Calculated properties

Formula	Space group	Case	measured	Method	Remark	Average volume per atom [Å³/atom]
Sc7In3N2	Cmmm	-	-	DFT-r2SCAN	-	18.6
Ba3 Cr1 O9 Ta2	P-3m1	uniaxially strained by +1% along [0001]	-	MACE-MPA-0 (machine-learned potential)	-	14.2
ordered MnAl₀.₅Ga₀.₅	P4/mmm	-	-	DFT-PBEsol	-	12.7
Rh1 Ru5 Ta6	C2/m	-	-	DFT-r2SCAN	-	15.7
cubic GaAs	-	uniaxially strained by +2.4% along [111]	unstrained GaAs (F-43m): volume = 22.59 Å³/atom (diffraction)	N12-SX	-	23.2
K1 O8 Pt4	C2/m	-	-	DFT-HSE06	-	16.9
Cu3(SeO3)2Br2	C2/m	-	-	r²SCAN+rVV10	-	16.2
Ac3 Hf1 K3 S8	R-3m	-	-	r²SCAN+rVV10	-	30.8
BaMoO4	P21/m	-	BaMoO4 (I41/a): volume = 16.67 Å³/atom (298 K, diffraction)	PBE0	-	17.7
Al2 Hg1 Po4	I-4	(001) in-plane biaxial strain of +2%	-	DFT-r2SCAN	-	36.4
hashemite (BaCrO₄)	-	-	volume = 15.38 Å³/atom (diffraction)	HSE06+D3	-	15.0
Cu1 S4 V2	Imm2	at 10 GPa	-	DFT-PBEsol	-	14.5
Al3 La2 Sn3	Pmmm	-	-	DFT-r2SCAN	-	24.9
TiRuRhAl	F-43m	-2.4% biaxial strain in the (110) plane	-	PET-MAD-S 1.6 (machine-learned potential)	-	13.5
TaB2	Pmmn	-	TaB2 (P6/mmm): volume = 8.81 Å³/atom (diffraction)	DFT-HSE06	-	10.4
As2 Rb2 Se6 Sn1	P-3	-	-	vdW-DF3-opt2	-	30.5
In2 Mg3 Y1	C2/m	-	-	DFT-r2SCAN	-	24.0
O4 Pd1 Pt1 Rb2	Amm2	(100) in-plane biaxial strain of -2.4%	-	SevenNet-0 (machine-learned potential)	-	21.6
ReB2-type RuB₂	P6₃/mmc	-	RuB2 (Pmmn): volume = 8.97 Å³/atom (diffraction)	DFT-r2SCAN	-	8.9
CoPt2Pd2	I4/mmm	at 15 GPa	-	SevenNet-l3i5 (machine-learned potential)	-	13.7
Fe3 Sb12 Zn1	R-3	-	-	DFT-r2SCAN	-	25.1
As1 F3	Pna2₁	at 1.5 GPa	-	r²SCAN+D3(BJ)	-	14.2
TiO2(B)	C2/m	-	TiO2 (P42/mnm): volume = 10.40 Å³/atom (diffraction)	rigid-ion Morse (force field)	doubtful: it relaxed to a cell whose proportions differ from the given one's by over 8%	12.3
Cu1 P2	P2₁/c	-	volume = 16.14 Å³/atom (diffraction)	optB86b-vdW	-	16.1
Cu2GaAlO4	P-3m1	at 12 GPa	-	DFT-r2SCAN	-	9.8
Al3 Cu1 Hf2	R-3m	-	-	DFT-r2SCAN	-	16.4
Al1 Ga2 Se3	P-1	-	-	rVV10	doubtful: it relaxed to a cell whose proportions differ from the given one's by over 8%	25.8
Gd3ONTe2	Pnma	-	-	DFT-r2SCAN	-	24.0
Ca1 Pt2 Y3	Pmc2₁	-	-	DFT-r2SCAN	-	25.4
Cd3 S4 Te2 Zn3	P3m1	-	-	DFT-HSE06	-	25.6
Li2AgAuP4	P1	2 + 2 superlattice	-	MACE-MPA-0 (machine-learned potential)	-	18.0
C₁₂H₁₂N₂Se₂	P-1	at 3 GPa	-	r²SCAN+D3(BJ)	-	9.1